First-principles data

β-Ga2Se3 (Cc), -0.8% biaxial strain in the (001) plane
functional: DFT-r2SCAN
lowest optical phonon at the zone centre (negative if imaginary): 55.71 cm⁻¹
mean electronic relative permittivity: 7.039
long-wavelength refractive index (mean over directions): 2.653
expt.: unstrained Ga2Se3 (F-43m): refractive index 2.7 (Wemple-DiDomenico fit to the index from reflectance below the gap); unstrained Ga2Se3 (phase not stated): electronic permittivity 8.9

Sr2Sn2As2P (C2/m)
functional: r²SCAN+rVV10
volume: 28.9 Å³ per atom

tetragonal Nb2Ir2GaSb (#122), V_Sb
functional: r²SCAN with HSE06 band edges
unpaired electrons (charge +1): 0.00
unpaired electrons (charge 0): 1

tetragonal Fr3MgH5 (#140)
functional: r²SCAN+rVV10
volume: 24.9 Å³ per atom

Ca2CuZn6 (P-3m1)
functional: DFT-r2SCAN
elastic constant (C11): 92.3 GPa
elastic constant (C12): 38.3 GPa
elastic constant (C13): 55.0 GPa
elastic constant (C33): 89.2 GPa
elastic constant (C44): 29.2 GPa
elastic constant (C14): 24.2 GPa

trigonal SrZn2N2 (#164)
functional: Boltzmann equation in r²SCAN
share of the lattice thermal conductivity that is tunnelling between modes at 300 K by the Boltzmann equation in r2SCAN: 2.77 %
ratio of the best direction's lattice thermal conductivity to the worst's at 300 K by the Boltzmann equation in r2SCAN: 1.06
lattice thermal conductivity in its worst direction at 300 K by the Boltzmann equation in r2SCAN: 8.43 W/(m K)
mean width of the phonons, as a share of their frequency, at 300 K by the Boltzmann equation in r2SCAN: 3.22 %
mean lattice thermal conductivity in r2SCAN at 300 K: 8.6 W/(m K)

trigonal Sc2Pd3Ga (#164)
functional: DFT-r2SCAN
computed band gap: 0.00 eV

Sr2PtAgAl4 (Amm2)
functional: DFT-r2SCAN
states at the Fermi level per eV per atom of its element (Sr 4d): 0.51
states at the Fermi level per eV per atom of its element (Pt 5d): 0.18
states at the Fermi level per eV per atom of its element (Ag 4d): 0.052
states at the Fermi level per eV per atom of its element (Al 3p): 0.41

AlGaN2(100) deposited on MoN(11-20)
functional: r²SCAN+rVV10
remark: an idealized interface; this method failed its lab check
inverse interface capacitance with relaxed ions: -0.3 m²/F
added equivalent oxide thickness with relaxed ions: -0.1 Å

monoclinic K2CuUCl8 (#10)
functional: r²SCAN+U
mean Bader basin volume (K): 22.5 Å³
mean Bader basin volume (Cu): 18.9 Å³
mean Bader basin volume (U): 17.7 Å³
mean Bader basin volume (Cl): 35.0 Å³

orthorhombic CS2 (#60), at 2 gigapascals
functional: rVV10
volume: 21.8 Å³ per atom

CaCuGe (P63/mmc)
functional: DFT-r2SCAN
field gradient Vzz (Ca): -0.64 ×10²¹ V/m²
field gradient's asymmetry (Ca): 0.00
quadrupole coupling size (Ca): 0.633 MHz
highest NQR line (Ca): 0.136 MHz
field gradient Vzz (Cu): 4.71 ×10²¹ V/m²
field gradient's asymmetry (Cu): 0.00